DFT results

crystal; symmetry; case; method; volume [Å³ per atom]; expt.
rhombohedral ordered Ge₀.₅Si₀.₅CrTe₃; R3; -; PBE+D3(BJ); 26.5; -
hexagonal ZrBeSi; P6₃/mmc; -; DFT-PBE; 14.6; -
tetragonal MgZn₂S₃; I4̄m2; -; PET-OMat-S (machine-learned potential); 21.1; -
orthorhombic FeTiRuO₆; Cmmm; -; r²SCAN+U; 10.5; -
cubic Ni₂PdSn; Fm3̄m; -; DFT (LDA); 13.2; -
rhombohedral WRuN; R3m; -; DFT-r2SCAN; 11.6; -
orthorhombic Y(OH)S·H₂O; Pmm2; -; r²SCAN+rVV10; 10.9; -
Pt2Ga3; P-3m1; -; PET-OMAD-S (machine-learned potential); 16.3; volume = 15.95 Å³/atom (diffraction)
delafossite CuAlO2; R-3m; -; PET-OMat-S+D3(BJ) (machine-learned potential); 9.9; volume = 10.04 Å³/atom (diffraction)
B2 PdIn; -; -; DFT-r2SCAN; 17.4; -
monoclinic Na₃H(OH)₂; C2; -; DFT-r2SCAN; 10.8; -
rutile germania; P4₂/mnm; -; optB86b-vdW; 9.5; volume = 9.20 Å³/atom (diffraction)
RbTlS; P3m1; -; vdW-DF-cx; 33.5; -
tetragonal HoVRu₄Ge₂; I4₁/amd; spin-unpolarized; DFT-PBE; 14.9; -
tetragonal NbRuRhAl; P4mm; -; DFT-PBEsol; 14.3; -
L12 LuAl₃; -; -; PW91; 18.4; -
rhombohedral Ba₂HgSbO₆; R3̄; -; DFT-r2SCAN; 14.9; -
antifluorite potassium sulphide; -; at a pressure of 4 GPa; DFT-PBE; 29.5; K2S (Fm-3m) at ambient pressure: volume = 33.65 Å³/atom (diffraction)
trigonal ordered Zr₀.₅Ti₀.₅; P3̄m1; periodic 4/4 multilayer; PET-MAD-S 1.6 (machine-learned potential); 20.5; -
wurtzite ZnO; P63mc; +1.5% biaxial strain in the (0001) plane; PET-OMat-S+D3(BJ) (machine-learned potential); 12.3; unstrained ZnO (P63mc): volume = 11.80 Å³/atom (diffraction)
cubic AcAs; Fm3̄m; -; HSEsol; 32.4; -
orthorhombic yttrium oxytungstate; P2₁2₁2₁; -; r²SCAN+rVV10; 12.9; volume = 12.98 Å³/atom (diffraction)
rhombohedral FeAg₇O₂; R3̄m; -; DFT-r2SCAN; 15.3; -
monoclinic Cs₂CrOF₃; P2₁/m; -; r²SCAN+rVV10; 18.5; -